Calculated properties

WC predicts that H4CrO2Cl2 (space group C2/m, no. 12) (spins 120° spiral) has a largest single-site spin moment (m_max) of 2.981 μB and an energy relative to the ferromagnetically initialized state of -13.66 meV per Cr atom.
DFT (r2SCAN) gives the (10-11) face of SrMn2F6 (space group P-31m, no. 162) (7.0 Å film) (remark: doubtful: the result may have an error that comes from the set-up or the analysis) a largest single-site spin moment (m_max) of 4.377 μB.
r²SCAN50 predicts that nickel stannate (NiSnO3) (space group R3c, no. 161) (remark: not the ground state) has a largest single-site spin moment (m_max) of 1.831 μB.
DFT (r2SCAN) gives V2AgO6 (space group P-1, no. 2) a largest single-site spin moment (m_max) of 0.471 μB and a median ħω of optical transitions of 4.826 eV.
DFT (LDA) predicts that Sr2UCu2S5 (space group C2/m, no. 12) (+2% uniaxial strain along [001]) has a largest single-site spin moment (m_max) of 1.723 μB.
LMBJ predicts that LiRuF6 (space group P312, no. 149) (+3% biaxial strain in the (11-20) plane) has a largest single-site spin moment (m_max) of 2.381 μB.
DFT (PBEsol) predicts that cesium hexafluoroosmate(V) (CsOsF6) (space group R-3m, no. 166) (-0.5% uniaxial strain along [1-100]) has a largest single-site spin moment (m_max) of 2.074 μB.
DFT (LDA) predicts that Ti3Au2In (space group P4/mmm, no. 123) (remark: doubtful) has a largest single-site spin moment (m_max) of 0.000 μB.
DFT (PBEsol) gives Tl4MnSnF12 (space group R-3m, no. 166) (at 6 GPa) a largest single-site spin moment (m_max) of 2.624 μB.
DFT (LDA) predicts that Mn6Te5S (space group R3, no. 146) (+1.6% uniaxial strain along [11-20]) has a largest single-site spin moment (m_max) of 4.246 μB.
DFT (r2SCAN) gives a neutral H interstitial defect in RbScS2O8 (space group P-3, no. 147) (36-atom cell) (remark: doubtful: two programs disagree under PBEsol) a largest single-site spin moment (m_max) of 0.850 μB.
hybrid DFT (HSE06) gives Mn3Hg3S4Te2 (space group P3m1) (on the lattice of Zn3Hg3S4Te2) a largest single-site spin moment (m_max) of 4.520 μB.
hybrid DFT (HSE06) predicts that CrPS4 (space group C2/m) has a largest single-site spin moment (m_max) of 3.011 μB. Experimentally, CrPS4 (C2/m) has an ordered moment of 2.8 μB (for Cr, 3 K, neutron powder diffraction).
HISS predicts that Cd3Mn3Se4Te2 (space group P3m1, no. 156) (on the lattice of Mg3Mn3Se4Te2) has a largest single-site spin moment (m_max) of 4.606 μB.
r²SCAN+rVV10 predicts that Ba2MnGa2O6 (space group R-3m) has a largest single-site spin moment (m_max) of 2.961 μB.
BEEF-vdW gives VNb (space group Fd-3m, no. 227) (on the lattice of TaNb) (remark: doubtful) a largest single-site spin moment (m_max) of 0.610 μB.